## siderite (iron carbonate) in R-3c
HSE06 results
elastic constant C33: 140 GPa
elastic constant C44: 35.8 GPa
elastic constant C66: 49.5 GPa
measured: C33 = 125 GPa (by Brillouin spectroscopy), C44 = 41 GPa (by Brillouin spectroscopy), C66 = 59 GPa (give or take 3, by Brillouin spectroscopy)

## CaAuCuSi2 in I-4m2
PBEsol results
elastic constant C33: 200.1 GPa
elastic constant C44: 55.59 GPa
Drude plasma energy (mean over directions): 5.538 eV
Drude plasma energy (in the basal plane): 5.293 eV
Drude plasma energy (along c): 5.996 eV
resistivity times mean free path, ρλ (mean over directions): 14.14 10⁻¹⁶ Ω m²

## tetragonal NbVO5 in P4/nmm
PBEsol results
elastic constant C33: 106.7 GPa
elastic constant C44: 35.46 GPa
Poisson's ratio (Hill average): 0.286
longitudinal speed of sound in a polycrystal: 6.247 km/s
transverse speed of sound in a polycrystal: 3.421 km/s
elastic Debye temperature: 479.3 K

## Ni2CuIn4 in R-3m
PBEsol results
elastic constant C33: 113.0 GPa
elastic constant C44: 36.37 GPa
Poisson's ratio (Hill average): 0.373
longitudinal speed of sound in a polycrystal: 3.877 km/s
transverse speed of sound in a polycrystal: 1.745 km/s
elastic Debye temperature: 221.9 K

## tetragonal NbMoVCrC2 in P4mm
HSEsol results
elastic constant C33: 557.4 GPa
elastic constant C44: 160.2 GPa
Poisson's ratio (Hill average): 0.243
longitudinal speed of sound in a polycrystal: 8.370 km/s
transverse speed of sound in a polycrystal: 4.874 km/s
elastic Debye temperature: 722.2 K

## trigonal Pd9Al2Cd in P-3m1
PBEsol results
elastic constant C33: 291.6 GPa
elastic constant C44: 40.57 GPa
Poisson's ratio (Hill average): 0.374
longitudinal speed of sound in a polycrystal: 4.860 km/s
transverse speed of sound in a polycrystal: 2.181 km/s
elastic Debye temperature: 299.1 K

## rhombohedral Li2TeBr6 in R-3
rVV10 results
elastic constant C33: 26.22 GPa
elastic constant C44: 6.72 GPa
highest zone-centre vibration of the computed cell: 253.9 cm⁻¹
Poisson's ratio (Hill average): 0.275

## hexagonal YPd3Al2 in P6/mmm
PBEsol results
elastic constant C33: 259.0 GPa
elastic constant C44: 61.91 GPa
Drude plasma energy (mean over directions): 5.482 eV
Drude plasma energy (in the basal plane): 3.821 eV
Drude plasma energy (along c): 7.807 eV
resistivity times mean free path, ρλ (mean over directions): 11.53 10⁻¹⁶ Ω m²